compound, space group, case, experiment, method, remark, result
BaRu2B2, Fddd, (101) surface, -, DFT-r2SCAN, -, surface energy 1.12 J/m²
AuNa2As, #63, -, -, DFT-r2SCAN, -, volume 22.4 Å³/atom
ScIrSi3, I4mm, -, -, DFT-PBEsol, -, compression modulus 139 GPa
AlGa2N3, #156, (0001)-plane biaxial strain: +1%, -, PBEsol on HSE06 bands with spin–orbit coupling, -, "directionally averaged electron mobility at 300 K 1408 cm² V⁻¹ s⁻¹; mean mobility of electrons parallel to the strained plane at T = 300 K 1456 cm² V⁻¹ s⁻¹; electron mobility μ_⊥ (perpendicular to the strained plane, T = 300 K) 1313 cm² V⁻¹ s⁻¹; isotropically averaged hole mobility (T = 300 K) 50.17 cm² V⁻¹ s⁻¹; hole mobility at 300 K averaged over directions in the strained plane 60.26 cm² V⁻¹ s⁻¹; hole drift mobility perpendicular to the plane of strain (T = 300 K) 30.00 cm² V⁻¹ s⁻¹"
FeSi-type ruthenium monosilicide, -, -, RuSi (phase not stated): formation enthalpy -67 kJ/mol (298 K), DFT-PBEsol, -, ΔE_f -0.70 eV per atom
ferric oxide (Fe2O3), #156, -, "Fe2O3 (trigonal, R-3c): density 5240 kg/m³, or 5.24 g/cm³ (293 K)", r2SCAN+U, -, density 4.78 g/cc; formation energy ΔE_cp relative to the most competing phases 79 meV atom⁻¹
tetragonal barium titanate, #99, -, -, SevenNet-l3i5+D3(BJ) (machine-learned potential), -, min. optical phonon freq. at Γ (imag. as negative) -127.6 1/cm
rutile GeO2, P42/mnm, -, band gap 4.6 eV (rutile), GW (G0W0 from PBE), -, calculated E_g (direct) 3.613 eV
MoTiS4, #8, "ultrathin sheet, 2-layer stack", -, DFT (LDA), -, cleaving energy 0.43 J/m²
PdIrCo6, #225, -, -, DFT-r2SCAN, -, density 11.24 g/cc; cohesive energy 4.93 eV per atom; density of states at the Fermi level 0.68 per eV per atom
NbTi8N, #63, -, -, DFT-r2SCAN, -, ΔE_f -0.40 eV per atom
NaRbO, #129, -, -, r2SCAN+rVV10, -, orientation-averaged dn/dp -0.14 10⁻³ per GPa; max. stress optical coefficient (SOC) 7.8 per TPa; largest longitudinal-mode acousto-optic figure of merit 0.67 10⁻¹⁵ s³/kg; maximum n⁷p²/(ρv) for Brillouin scattering 22.8 10⁻⁹ m² s/kg
Ru3Y2Si, #194, -, -, DFT-r2SCAN, -, volume 17.4 Å³/atom
GeCH3F3, #160, -, -, rev-vdW-DF2, -, volume 13.0 Å³/atom
KP4O6Cl, P6/mmm, -, -, rev-vdW-DF2, -, volume 15.3 Å³/atom
W6VTa2As, #129, -, -, DFT-r2SCAN, -, density 16.39 g/cc; cohesive energy 7.29 eV per atom; density of states at the Fermi level 0.34 per eV per atom
Ba2Mg17, R-3m, compare: elements, -, DFT (LDA), -, V_0 (LDA) 25.01 Å³/atom; E_f (LDA) -0.071 eV per atom
rock-salt AgCl, Fm-3m, at 6 GPa, "AgCl (Fm-3m) at ambient pressure: highest zone-centre phonon 119 cm⁻¹ (25 K, far-infrared reflection)", DFT-PBEsol, without LO-TO splitting, ω_max(Γ) 156 1/cm
In2Zn3O6, #160, -, -, DFT-r2SCAN, -, density 6.19 g/cc; formation energy ΔE_cp relative to the most competing phases 84 meV atom⁻¹; cohesive energy 4.04 eV per atom
zinc-blende SiGe, #216, (001)-plane biaxial strain: -2.4%, -, GFN1-xTB (tight binding), -, min. optical phonon freq. at Γ (imag. as negative) 345.6 1/cm
CrB-type scandium monosilicide, -, -, -, r2SCAN+rVV10, -, spectral width of the hyperbolic region 0.41 eV; CIELAB chroma 4; CIE L* 71; a* 0.00; b* (yellowness/blueness) -4; lowest principal plasma energy 2.38 eV
K3LiBr4, Pm-3m, -, -, DFT-PBE, -, average high-frequency dielectric constant 2.631; directionally averaged long-wavelength refractive index 1.622; optical anisotropy Δn (n_e − n_o) 0.000
Li3TaSe4, I-42m, -, -, HSEsol, -, volume 24.5 Å³/atom
Nb3CN, #160, -, -, DFT-PBE, -, electronic DOS in a window of about ±0.2 eV centered on the Fermi energy 0.541 states/eV per atom